Simulation summary

Q: What does DSH give for C7H6FN3O4S2 in P1?
A: The calculated band gap is 6.40 eV.

Task: estimate the DFT-HSE06 result for Cd3Rb4Cl10 in I4/mmm.
Answer: calculated band gap 3.58 eV

Task: estimate the DFT-PBEsol result for Al8Ru5CoPt2 in I4/mmm (+2% biaxial strain in the (100) plane, other dimensions held).
Answer: calculated band gap 0.00 eV

Task: estimate the DFT-HSE06 result for β-tellurium trioxide.
Answer: calculated band gap 3.01 eV
Experiment gives it a band gap of 3.25 eV (VF3-type rhombohedral (phase I, beta-TeO3), powder).

Task: estimate the GW (G0W0@r²SCAN) result for GeSe2 (germanium diselenide) in Fdd2.
Answer: calculated band gap 2.92 eV
In experiments on GeSe2 (amorphous), the optical gap is 2.1 eV (298 K).

Q: What does DFT-r2SCAN give for LaPS in Pnma?
A: The calculated band gap is 0.49 eV.

Task: estimate the DFT-HSE06 result for CaIrIn in Pnma.
Answer: calculated band gap 0.00 eV

Q: What does DD-r²SCANH with spin-orbit coupling give for ZnMg2BN3 in P6_3/mmc?
A: The calculated band gap is 2.81 eV.

Q: What does DFT-r2SCAN give for SnAuSr2 in Amm2 (on the lattice of Sr2AuAl)?
A: The calculated band gap is 0.00 eV.

Q: What does TASK give for InKCs2Br4 in P2/m (at 6 GPa)?
A: The calculated band gap is 3.59 eV.

Task: estimate the DFT-r2SCAN result for EuGd3S4 in R-3m.
Answer: calculated band gap 0.00 eV

Q: What does DFT-r2SCAN give for WCdS4 in I4_1/a?
A: The calculated band gap is 0.55 eV.

Q: What does DFT-HSE06 give for Mn2GeS4 in Fd-3m?
A: The calculated band gap is 0.48 eV.

Task: estimate the DFT-HSE06 result for the (001) surface of Sc2FeC2 in C2/m (10.8 Å film).
Answer: calculated band gap 0.00 eV

Q: What does DFT (LDA) give for TaSb4 in C2/c?
A: The calculated band gap is 0.00 eV.

Q: What does DFT-r2SCAN give for Ru7La3 in P321?
A: The calculated band gap is 0.00 eV.

Task: estimate the DFT-HSE06 result for AmPuRa2O6 in Fm-3m.
Answer: calculated band gap 1.28 eV

Task: estimate the DFT-HSE06 result for Ir2Ag2O7 in Fd-3m.
Answer: calculated band gap 0.00 eV

Task: estimate the DFT-HSE06 result for ZrSe2I2 in C2/m.
Answer: calculated band gap 1.91 eV

Task: estimate the DFT-HSE06 result for Rb3CoF6 in P-1.
Answer: calculated band gap 4.23 eV

Task: estimate the r²SCAN+D3(BJ) result for SnSe2 (tin diselenide) in P2_1/c.
Answer: calculated band gap 1.75 eV
Experimentally, SnSe2 (phase not stated) has a band gap of 1.0 eV (single crystal, indirect).

Task: estimate the DFT-HSE06 result for PdCs2Te2 in Immm.
Answer: calculated band gap 1.30 eV

Task: estimate the DFT-HSE06 result for Cs2MnSO4F3 in P2_1/c.
Answer: calculated band gap 3.65 eV

Task: estimate the DFT-HSE06 result for a (10-10) thin film of Y3Sb2Te (about 11 Å thick ({211} on the underlying cubic axes), with Sc for the outermost Y).
Answer: calculated band gap 0.00 eV

Task: estimate the DFT-HSE06 result for a configurationally random alloy of MgSeS (S content 88.9%) in F-43m.
Answer: calculated band gap 4.34 eV

Task: estimate the DFT-HSE06 result for Hg2SbF5 in P1.
Answer: calculated band gap 3.11 eV

Task: estimate the SOGGA result for Ag4ScMg3 in P4/mmm.
Answer: calculated band gap 0.00 eV

Task: estimate the DFT-HSE06 result for Nb3SI3Cl4 in P3m1.
Answer: calculated band gap 1.62 eV

Q: What does DFT-HSE06 give for MoW5N6 in P3m1?
A: The calculated band gap is 0.00 eV.

Q: What does DFT-HSE06 give for InSrCsBr6 in P312?
A: The calculated band gap is 4.09 eV.

Q: What does DFT-HSE06 give for CoMnY2Si2C in Cm?
A: The calculated band gap is 0.00 eV.

Task: estimate the HSEsol result for Pb2TeSe6 in C2/m.
Answer: calculated band gap 0.00 eV